First-principles data

ZnMn2F6 in P42/mnm; r²SCAN+U shifted to the HSE06 gap; refractive index at long wavelengths: 1.50; electronic permittivity: 2.26; refractive index at 589 nm: 1.52; birefringence at long wavelengths: 0.024; birefringence at 589 nm: 0.024; Abbe number: 69
Rb2ThSi3O9 in P63/m; DFT-r2SCAN; hole mass (in the ab plane): 23 m_e; hole mass (along c): 1.4 m_e
Al2SnO(BO3)2 in R32, holes; r²SCAN+SOC (remark: The holes are so heavy that they may hop rather than move in bands, which the calculation assumes); Seebeck coefficient at 600 K (doping 1e+18 per cm³): 820 μV/K; Seebeck coefficient at 600 K (doping 1e+19 per cm³): 622 μV/K; Seebeck coefficient at 600 K (doping 1e+20 per cm³): 423 μV/K; Seebeck coefficient at 600 K (doping 1e+21 per cm³): 221 μV/K
Mg2Ga5 in I4/mmm; DFT-r2SCAN; resistivity at 300 K: 17.0 μΩ cm
LaY2ScS6 in R3; r²SCAN+rVV10; calculated non-polar reference's band gap: 1.92 eV
CsCl-type CsAu in Pm-3m; DFT-r2SCAN; bulk modulus: 14 GPa
ScSi in Pnma, (210) surface, ending in Si over Sc; DFT-r2SCAN; work function: 4.14 eV
Zr5Pd in P4/mmm; DFT-r2SCAN; bulk modulus: 104 GPa
CaCoSi3 in I4mm; DFT-r2SCAN; resistivity times mean free path along worst axis: 18.4 ×10⁻¹⁶ Ω m²
La3Ga4Ge4 in P2/m; DFT-r2SCAN; states at the Fermi level: 0.14 per eV per atom
Co4Cu in I4/m, (100) surface, 8.2 Å film; DFT-r2SCAN; surface energy: 2.49 J/m²
β-TeO3, under uniaxial strain of -1.5% in the [0001] direction; DFT-PBEsol; volume: 11.7 Å³ per atom [experiment: unstrained TeO3 (R-3c): volume 11.35 Å³/atom (diffraction)]
Fe2CoNi5 in Pmmm; DFT-PBEsol; net moment: 1.27 μB per atom
CsLaMnTe3 in Cmcm; r²SCAN+rVV10; energy above hull: 11 meV/atom; cohesive energy: 4.04 eV/atom; density: 5.06 g/cm³; formation energy with spin-orbit coupling: -1.374 eV/atom
CsKTlGaPb2 in Pmm2, (1+1) SL; r²SCAN+D3(BJ); density of states within about 0.4 eV of the Fermi level: 0.317 states/eV per atom
glassy Al0.69B0.23Si0.08O1.54; r²SCAN+rVV10 (remark: a learned potential made the glass); density: 2.870 g/cm³; Young's modulus: 124.566 GPa; mean coordination of the cations: 4.230; mean bond length: 1.723 Å; formation energy: -3.023 eV/atom
cubic SnTe(100)/cubic InP(110) interface; r²SCAN+rVV10; work of separation: 0.50 J/m²; shortest distance across: 2.65 Å; interface dipole: -0.18 eV
C49 HfGe2(001)/orthorhombic BiNbO4(010) interface; r²SCAN+rVV10 with HSE06 band edges (remark: this method failed a lab check: a barrier's change between two metals on one substrate); electron barrier: 1.69 eV; hole barrier: 2.45 eV
NaCaMgHfCo3Si3 in P4/nmm; r²SCAN+rVV10; density: 4.92 g/cm³; energy above competing phases: 58 meV/atom; cohesive energy: 4.60 eV/atom; states at Fermi level: 0.45 per eV per atom
MgCd3Te4 in P-4m2; mTASK; calculated smallest direct gap: 2.520 eV
Au2RuO5 in Amm2; DFT-r2SCAN; largest atomic moment: 0.80 μB; magnetisation: 0.00 T; size of the spin polarisation at Fermi level: 8 %
Sr2HfMoO6 in Fm-3m, in the unit cell of Ba2HfMoO6; DFT-r2SCAN; spin polarisation near the Fermi level: 100 %; largest spin moment on one atom: 1.638 μB
cuprite (Cu2O), Zn_Cu-H_i; DFT-r2SCAN; transition level above valence band (+2/+1): -0.52 eV; transition level above valence band (+1/0): 0.02 eV; transition level above valence band (0/-1): 1.05 eV
Nb12Ga3Ge in Pmmm; DFT-r2SCAN; mean interband ε2 from 800 to 2500 nm: 45
C4H14Cl2N2OV in C2/c; r²SCAN+rVV10; mean electron mass: 24.00 electron masses
Ni3Rh3Ga2 in Pmmm; DFT-r2SCAN; resistivity times mean free path along worst axis: 33.7 ×10⁻¹⁶ Ω m²
In4GaN5 in Cmc21; derived from HSE06 and from an estimate of the branch point (r²SCAN); shifted height of the branch point above the conduction-band bottom: 0.71 eV
Y5Fe2B6 in R-3m; DFT-r2SCAN; states at the Fermi level: 0.38 per eV per atom
Mn2Pd2Au5 in Cc; DFT-r2SCAN; states at Fermi level with spin-orbit coupling: 0.26 per eV per atom
CsVI3 in P63/mmc; r²SCAN+U+rVV10; largest spin moment within a sphere: 2.66 μB; best other order less best altermagnet: -1.1 meV per magnetic atom [experiment: ordered moment 1.6 μB (CsNiCl3 type, for V, extrapolated to 0 K)]
NiH6C4O6 in P21/c; r²SCAN+U+rVV10; bulk modulus: 16 GPa
KAu2Cd4 in P42/mnm; DFT-PBEsol; net moment: 0.00 μB per atom